Computed values

| compound | symmetry | system | method | remark | magnetization M [μB per atom] | measured |
|---|---|---|---|---|---|---|
| Ta2WFe | P4/mmm | spins alternating (100) planes | BLYP+SOC | - | 0.00 | - |
| Ti7SnV16O32 | I-42m | - | r2SCAN+U | - | 0.00 | - |
| monoclinic Rb$_{3}$PuO$_{4}$(OH)$_{2}$·3H$_{2}$O | #15 | - | r2SCAN+U | - | 0.05 | - |
| Ba2Cu3O4Cl2 | I4/mmm | - | revPBE+D3 | - | 0.07 | - |
| triclinic Mg$_{3}$Ga$_{2}$Se$_{6}$ | #1 | - | r2SCAN+rVV10 | - | 0.00 | - |
| triclinic C$_{10}$H$_{22}$MnN$_{4}$O$_{16}$P$_{4}$ | #2 | - | HSEsol | - | 0.09 | - |
| Cu2HgSnTe2Se2 | No. 5 | - | r2SCAN+rVV10 | - | 0.00 | - |
| orthorhombic TaNb$_{11}$Si$_{11}$B | #38 | - | r²SCAN | - | 0.00 | - |
| trigonal MgMnIrO$_{6}$ | #163 | - | r2SCAN+U | - | 0.00 | - |
| HfNb2MoO6 | R3 | - | r²SCAN | doubtful: two programs disagree under PBEsol | 0.20 | - |
| tetragonal Sc$_{2}$MgTiC | #123 | - | r²SCAN | - | 0.00 | - |
| Nb6Ni7 | R-3m | - | r²SCAN | - | 0.00 | - |
| L21 Co$_{2}$FeAl | - | +1.6% biaxial strain in the (110) plane | PBEsol | - | 1.24 | unstrained Co2FeAl (Fm-3m): saturation moment per atom = 1.317 μB |
| Mo5CrN6 | C2/m | - | HSE06 | - | 0.34 | - |
| hexagonal Al$_{2}$O$_{3}$ | #194 | - | r²SCAN | - | 0.00 | - |
| trigonal Rb$_{3}$Ag | #147 | - | r²SCAN | - | 0.00 | - |
| tetragonal FePd$_{2}$ZnP | #129 | - | r²SCAN | - | 0.00 | - |
| monoclinic NaBaPS$_{4}$ | #11 | - | r2SCAN+rVV10 | - | 0.00 | - |
| rhombohedral Hf$_{2}$VS$_{6}$ | #148 | sheet, 2 layers | HISS | - | 0.11 | - |
| rhombohedral Na$_{2}$MnSnBr$_{6}$ | #146 | - | PBEsol+SOC | - | 0.50 | - |
| monoclinic Sr$_{2}$RhPuO$_{6}$ | #14 | - | r2SCAN+U | - | 0.30 | - |
| Ni2CoCuIn2 | P3m1 | +3% biaxial strain in the (0001) plane | TM | - | 0.22 | - |
| Mn6GeSi | P4/mmm | - | r²SCAN | - | 0.28 | - |
| triclinic Li$_{3}$Se$_{4}$ | #1 | - | r2SCAN+rVV10 | - | 0.00 | - |